First-principles data

Task: estimate the r2SCAN, Reuss's bound at 300 K result for Er₃NiSi₃ (C2/m, #12).
Answer: r2SCAN-calculated K_Reuss at 300 K 102.4 GPa

Q: What does r2SCAN, Reuss's bound at 300 K give for HoPbPd (P6̄2m, #189)?
A: The r2SCAN-calculated K_Reuss at 300 K is 88.9 GPa.

Q: What does r2SCAN, Reuss's bound at 300 K give for Li2HF (R-3m)?
A: The r2SCAN-calculated K_Reuss at 300 K is 44.1 GPa.

Task: estimate the r2SCAN, Reuss's bound at 300 K result for SrVO2(PO4) (P21/c).
Answer: r2SCAN-calculated K_Reuss at 300 K 75.2 GPa

Q: What does r2SCAN, Reuss's bound at 300 K give for Ca2LaSbO6 (Pc)?
A: The r2SCAN-calculated K_Reuss at 300 K is 128.3 GPa.

Task: estimate the r2SCAN, Reuss's bound at 300 K result for L12 LaSn3 (Pm-3m).
Answer: r2SCAN-calculated K_Reuss at 300 K 55 GPa
In the lab, it shows a bulk modulus of 51.5 GPa (295 K, from elastic constants of the neutron phonon dispersion).

Q: What does r2SCAN, Reuss's bound at 300 K give for wurtzite magnesium sulphide (P6₃mc, #186)?
A: The r2SCAN-calculated K_Reuss at 300 K is 58.1 GPa.
When MgS (Fm-3m) is measured, the bulk modulus is 78.9 GPa.

Q: What does r2SCAN, Reuss's bound at 300 K give for SrCdSbH (P4/nmm)?
A: The r2SCAN-calculated K_Reuss at 300 K is 33 GPa.

Q: What does r2SCAN, Reuss's bound at 300 K give for europium orthosilicate (P2₁/c, #14)?
A: The r2SCAN-calculated K_Reuss at 300 K is 90.9 GPa.